Q: What does HSE06 give for cubic TiRuCoGa intermetallic in F-43m, no. 216?
A: The volume per atom is 12.9 A^3/atom.

Task: estimate the r²SCAN result for tetragonal strontium rhodium silicide SrRhSi3 in I4mm, no. 107.
Answer: volume per atom 18.1 A^3/atom

Task: estimate the r2SCANh result for triclinic Sc7Sb9S24 in P1, no. 1.
Answer: volume per atom 23.1 A^3/atom

Task: estimate the r²SCAN result for monoclinic rubidium copper cadmium oxide RbCuCdO2 in P2/c, no. 13.
Answer: volume per atom 18.4 A^3/atom

Q: What does r²SCAN give for orthorhombic magnesium zinc nitride MgZn2N2 in Ibca, no. 73?
A: The volume per atom is 11.7 A^3/atom.

Task: estimate the r2SCAN+rVV10 result for monoclinic CuCr2O7·2H2O in P21/c, no. 14.
Answer: volume per atom 10.5 A^3/atom
As measured, CuCr2O7·2H2O (P21/c) has a volume of 11.31 Å³/atom (diffraction).

Q: What does r²SCAN give for Hf4MgC2As in P-6m2 (-0.8% uniaxial strain along [0001])?
A: The volume per atom is 16.9 A^3/atom.

Task: estimate the GGA-PBEsol result for orthorhombic Co2C (dicobalt carbide) in Pnnm, no. 58 (uniaxial [001] strain of +0.8%).
Answer: volume per atom 8.9 A^3/atom
Measurements on unstrained Co2C (Pnnm) find a volume of 9.38 Å³/atom (diffraction).

Task: estimate the optB86b-vdW result for perovskite potassium zinc fluoride in Pm-3m, no. 221.
Answer: volume per atom 13.5 A^3/atom
Experimentally, KZnF3 (Pm-3m) has a volume of 13.29 Å³/atom (diffraction).

Q: What does r²SCAN give for Fe4Ni7Cu in P-1?
A: The volume per atom is 11.1 A^3/atom.

Q: What does r²SCAN give for cubic calcium rhodium germanide Ca3Rh4Ge4 in I-43m, no. 217?
A: The volume per atom is 19.6 A^3/atom.

Q: What does GGA-PBEsol give for rhombohedral ordered AlP0.5Sb0.5 in R3m, no. 160 (4 GPa)?
A: The volume per atom is 23.2 A^3/atom.

Q: What does r²SCAN give for orthorhombic strontium tin sulfide SrSnS2 in Pmn21, no. 31?
A: The volume per atom is 26.7 A^3/atom.

Q: What does HSE06 give for hexagonal nickel indium germanide Ni3In2Ge in P6/mmm, no. 191 ((11-20) biaxial strain, ε = -0.8%)?
A: The volume per atom is 15.9 A^3/atom.

Task: estimate the r²SCAN result for Ag3Al5 in Cm (-1% biaxial strain in the (001) plane).
Answer: volume per atom 16.2 A^3/atom

Task: estimate the GGA-PBEsol result for monoclinic MoRePAs3 in Cm, no. 8.
Answer: volume per atom 15.8 A^3/atom

Task: estimate the GGA-PBEsol result for trigonal iron cobalt germanide Fe2Co3Ge in P-3m1, no. 164 (uniaxial [0001] strain of -1%).
Answer: volume per atom 11.1 A^3/atom

Q: What does GGA-PBEsol give for monoclinic Nb5Pb intermetallic in P2/m, no. 10 (remark: doubtful: it relaxed to a cell whose proportions differ from the given one's by over 8%)?
A: The volume per atom is 18.4 A^3/atom.

Q: What does r²SCAN give for ZrTi2Ge in Cmcm?
A: The volume per atom is 18.2 A^3/atom.

Q: What does r2SCAN+rVV10 give for triclinic C12H14N2O2S2 in P-1, no. 2?
A: The volume per atom is 9.7 A^3/atom.
In experiments on it, the volume is 10.42 Å³/atom (120 K, diffraction).

Q: What does r2SCAN+rVV10 give for monoclinic C16H14N4O6 in P21/c, no. 14?
A: The volume per atom is 9.1 A^3/atom.

Q: What does r2SCAN+rVV10 give for rhombohedral potassium protactinium telluride K5Pa3Te8 in R-3m, no. 166?
A: The volume per atom is 37.3 A^3/atom.

Task: estimate the r2SCAN+rVV10 result for tetragonal YSbTe4 in P4/nmm, no. 129.
Answer: volume per atom 29.9 A^3/atom

Q: What does revTPSS give for hexagonal BaSi2 (barium disilicide) in P6/mmm, no. 191 (uniaxial [11-20] strain of -1%)?
A: The volume per atom is 24.4 A^3/atom.
In the lab, unstrained BaSi2 (P6/mmm) shows a volume of 26.87 Å³/atom (diffraction).